Formula & Symmetry & Case & Functional & Remark & Result & lab value \\
\hline
LiZrRhSn & F$\bar{4}$3m, no. 216 & (110) slab, 9.0 Å thick layer & r2SCAN meta-GGA & doubtful: the gap is so narrow that the bands may be crossed or inverted & theoretical band gap 0.04 eV & - \\
Pt(111) on ZnO(10−10) (wurtzite structure) & - & - & r2SCAN+rVV10 & this method failed a lab check: a work of adhesion's change between two substrates & work of separation 1.65 J/m²; work of adhesion (at most twice the metal's surface energy) 1.65 J/m²; contact angle 102 degrees & - \\
W substituting for Ti at the C54-TiSi$_{2}$(010)/Si(001) interface & - & 1.35×10¹⁴ cm⁻² & HSE06 hybrid DFT & an idealized interface; the same calculation in r2SCAN failed its lab check & shift of the electron barrier (doped less clean) 0.04 eV & - \\
Cd$_{2}$Te$_{3}$I$_{2}$Br$_{2}$ & P$\bar{3}$m1, no. 164 & - & r2SCAN+D4 & - & density 5.62 g/cm³; energy above competing phases 44 meV/atom & - \\
amorphous ZrO$_{2}$–crystalline MoZrN$_{2}$ interface & - & - & r2SCAN with HSE06 band edges & a learned potential made the glass; doubtful & hole barrier 4.114 eV & - \\
Li$_{2}$AgIn & F$\bar{4}$3m, no. 216 & - & r2SCAN meta-GGA & - & plasma energy 7.5 eV; root mean square Fermi speed 1.11 ×10⁶ m/s; states of both spins at Fermi level 0.31 per eV per atom; electron phonon coupling lambda 0.41; transport electron phonon coupling 0.40; phonon energy below which half of the transport coupling lies 13 meV & - \\
NbPt$_{2}$/Ge(001) stack & - & - & r2SCAN meta-GGA & - & interface energy 0.74 J/m² & - \\
FeCoB & Fmmm & - & r2SCAN meta-GGA & - & theoretical band gap 0.00 eV & - \\
Cu$_{2}$CrS$_{4}$ & I$\bar{4}$2m, no. 121 & pressurized to 4 GPa & rVV10 & - & lowest optical phonon at the zone centre (negative if imaginary) 92.39 cm⁻¹ & - \\
Mn$_{2}$ZnAs$_{2}$ & P$\bar{3}$m1, no. 164 & - & r2SCAN meta-GGA & - & net moment 1.72 μB/atom & - \\
LiBS$_{2}$ & Pna2$_{1}$, no. 33 & - & r2SCAN meta-GGA & - & energy of formation -0.90 eV/atom & - \\
(Bi$_{0.25}$La$_{0.75}$)$_{2}$O$_{2}$Te & I4/mmm, no. 139 & randomly substituted solid solution & r2SCAN meta-GGA & - & mixing energy 4.9 meV/atom; interaction parameter 0.065 eV per shared site; density 7.15 g/cm³; volume above Vegard's law 0.1 % & - \\
BaScGeF & P4/nmm, no. 129 & - & PET-MAD-S 1.6 (machine-learned potential) & - & shear modulus (Hill average) 22.95 GPa; Young's modulus (Hill average) 59.10 GPa; elastic constant C11 93.15 GPa; elastic constant C12 20.99 GPa; elastic constant C13 34.45 GPa; elastic constant C33 57.19 GPa & - \\
K2PbO3 & P63/mcm & - & r2SCAN meta-GGA & - & volume 16.2 Å³/atom & volume = 15.87 Å³/atom (diffraction) \\
CsZnInCl$_{6}$ & P312, no. 149 & - & optPBE-vdW & - & bulk modulus 20 GPa & - \\
Zr5ZnSn3 & P63/mcm & Ag substituting for Zn, 1 in 4 & HSE03 & - & density of states within about 0.4 eV of the Fermi level 0.630 states/eV per atom & - \\
Y$_{2}$IrTe & R3m, no. 160 & - & r2SCAN+rVV10 & - & energy of formation -1.15 eV/atom & - \\
SrNiCu$_{3}$ & Cmcm, no. 63 & - & r2SCAN meta-GGA & - & width of hyperbolic range 0.00 eV; mean interband ε2 from 800 to 2500 nm 45 & - \\
CaMg11Al & C2/m & - & r2SCAN meta-GGA & - & interband ε2 (0.5 eV) 152; interband ε2 (0.75 eV) 87; interband ε2 (1 eV) 64; interband ε2 (1.25 eV) 50; interband ε2 (1.5 eV) 34; interband ε2 (2 eV) 14 & - \\
Li2MgPd2ZnGa2 & P-4m2 & - & r2SCAN meta-GGA & - & absorption of a small sphere in water (400 to 700 nm) 30 μm²/μm³; absorption of a small sphere in water (700 to 1350 nm) 1.5 μm²/μm³ & - \\
Pt$_{9}$AlSn$_{2}$ & P4/mmm, no. 123 & nickel-for-platinum substitution (site 3 of 4), substitution level 1/36 & MACE-MPA-0 (machine-learned potential) & - & substitution energy 0.27 eV & - \\
RbAuH$_{3}$ & I4/mmm, no. 139 & - & r2SCAN meta-GGA & - & theoretical band gap 2.67 eV & - \\
Cs$_{2}$MgHg$_{2}$Te$_{4}$ & Ibam, no. 72 & temperature: 300 & Boltzmann equation in PET-MAD, on a structure that the potential relaxed and DFT didn't & - & mean width of the phonons, as a share of their frequency, at 300 K by the Boltzmann equation in a learned potential 15.11 % & - \\
orthorhombic ErCoO$_{3}$ & - & - & r2SCAN+U & - & highest phonon frequency 700 cm-1; highest longitudinal phonon frequency at gamma 700 cm-1; mean phonon frequency 382 cm-1; Debye temperature of the mean phonon frequency 733 K; widest phonon gap 37 cm-1; zero point energy 71.1 meV/atom & - \\